Computed values

| crystal | space group | case | method | remark | result | experimental value |
|---|---|---|---|---|---|---|
| θ-TaN | P-6m2 | - | HSE06 | - | calculated band gap Eg 0.00 eV | TaN (ε, hexagonal B35): band gap 0 eV (a metal, no gap) |
| Cu10Mn2Fe3Sn5S20 | #23 | - | r²SCAN | - | average Cu Bader charge 0.55 e; average Mn Bader charge 1.20 e; average Fe Bader charge 1.05 e; average Sn Bader charge 1.50 e; average S Bader charge -0.93 e | - |
| Ba2SrSbO6 | #225 | - | r²SCAN | - | interband imaginary permittivity ε″ at 3 eV 0.00; interband imaginary permittivity ε″ at 5 eV 0.00 | - |
| In3GaSn | #11 | - | r²SCAN | - | electronic density of states N(EF) with SO coupling 0.38 per eV per atom | - |
| barium yttrium oxide | #62 | negative charge carriers (e⁻) | HSE06+SOC | - | thermopower at 900 K for a doping level of 1e+18 cm⁻³ -594 uV/K; thermopower at 900 K for a doping level of 1e+19 cm⁻³ -397 uV/K; thermopower at 900 K for a doping level of 1e+20 cm⁻³ -207 uV/K; thermopower at 900 K for a doping level of 1e+21 cm⁻³ -60 uV/K | - |
| TlScGeCl6 | #149 | - | r2SCAN+SOC | - | VB spin splitting 0.00 meV; valence-band spin-splitting constant 0.06 eV Å; magnitude of the conduction-band spin splitting 61 meV | - |
| MnNbPdSe4 | #8 | - | r²SCAN | - | Nb quadrupolar coupling magnitude 58.2 MHz; highest Nb NQR frequency 9.27 MHz | - |
| La3PdAg2In3 | P-62m | - | r²SCAN | - | C_abs/V of a small sphere in water (400–700 nm) 19 μm²/μm³; C_abs/V of a small sphere in water (700–1350 nm) 5.5 μm²/μm³ | - |
| Mg6Zn5 | #12 | - | r²SCAN | - | 450 nm reflectance 79 %; 550 nm reflectance 81 %; 633 nm reflectance 82 %; 650 nm reflectance 82 % | - |
| AgPbOBr | #129 | - | r2SCAN+rVV10 | - | density ρ 6.46 g cm⁻³ | - |
| La2Pt4SnGe3 | P-4m2 | - | r²SCAN | - | interband imaginary permittivity ε″ at 3 eV 8.4; interband imaginary permittivity ε″ at 5 eV 9.0 | - |
| BaSr5O6 | C2/m | - | r²SCAN | - | elastic shear modulus 54.2 GPa; modulus of elasticity in tension 135 GPa; Poisson's ratio ν 0.25; density ρ 5.20 g cm⁻³; bulk modulus (K) 89.5 GPa; Ranganathan–Ostoja-Starzewski anisotropy index 0.04 | - |
| Ca3WO6 | P21/c | W on Ca's site, site 2a at 0 0 0 | r2SCAN with HSE06 band edges | - | number of unpaired electrons in the -2 charge state 0.00 | - |
| C14H16CoN6O4S2 | #2 | - | r2SCAN+rVV10 | - | net spin moment 0.07 μ_B/atom | - |
| KAgRuCl6 | #149 | neutral He interstitial defect, 27 atoms per supercell | PBEsol+DMFT | - | max. long-lived d moment (PM state) 1.756 μB; largest equal-time local magnetic moment of any d shell 2.130 μB | - |
| TiMnIr6 | #123 | - | r²SCAN | - | 3d orbital population per Ti atom (occupied states) 2.8; centroid of the occupied Ti 3d PDOS (EF = 0) -2.66 eV; 3d orbital population per Mn atom (occupied states) 5.6; centroid of the occupied Mn 3d PDOS (EF = 0) -2.86 eV; 5d orbital population per Ir atom (occupied states) 7.9; centroid of the occupied Ir 5d PDOS (EF = 0) -3.42 eV | - |
| TlTm2CuS4 | #63 | - | HSE06 | 4f levels left out | calculated band gap Eg 1.74 eV | - |
| C6H10S2 | #14 | (001) in-plane biaxial strain of +1.5% | r2SCAN+rVV10 | doubtful | CBM effective mass 0.86 m₀ | - |
| Sc10TaNb9O40 | #5 | - | r²SCAN | - | electronic dielectric constant 5.17; min ω_opt(Γ) 61 cm⁻¹; max. Gamma-point phonon frequency (incl. LO/TO splitting) 842 cm⁻¹; average frequency ω_avg of the polar lattice vibrations 95 cm⁻¹ | - |
| La6Ge2BiSe3 | #12 | - | r2SCAN+rVV10 | - | average La Bader charge 1.59 e; average Ge Bader charge -1.88 e; average Bi Bader charge -1.54 e; average Se Bader charge -1.41 e | - |
| Sn2GePb5 | #6 | (001) in-plane biaxial strain of +3% | HSE06 | - | N(E) within ~0.2 eV of EF 0.151 states/eV per atom; mean in-plane stress σ∥ (positive = tensile) 1.956 GPa | - |
| LaSbSiO6 | #182 | temperature: 300 | r²SCAN | - | largest principal value of the r2SCAN BTE lattice thermal conductivity tensor at 300 K 11.51 W/mK; average lattice thermal conductivity κL at 300 K without isotope scattering (Boltzmann transport equation, r2SCAN) 11.13 W/mK; fractional four-phonon contribution to the inverse lifetime of heat-carrying phonons at 300 K from Boltzmann transport theory at the r2SCAN level 2.5 %; Λ at κ_cum/κL = 0.5 (r2SCAN phonon BTE, 300 K) 50.9 nm; κL along a at 300 K (BTE, r2SCAN) 11.51 W/mK; lattice thermal cond. κ_latt ∥ b (T = 300 K, r2SCAN, Boltzmann eq.) 11.51 W/mK | - |
| hafnium titanate | #115 | - | PBEsol | - | ΔHf -3.30 eV per atom | HfTiO4 (orthorhombic alpha-PbO2 type, disordered, Pbcn): formation enthalpy -2034 kJ/mol (powder, 298 K, oxide-melt solution calorimetry with tabulated oxide enthalpies) |
| film of Ag(111) (Fm-3m) on ScRh3(111) (Pm-3m) | - | - | r2SCAN+rVV10 | - | W_sep 2.98 J/m^2; minimum distance across the interface d_min 2.81 Å; ΔΦ (Ag relative to ScRh3) 0.39 eV | - |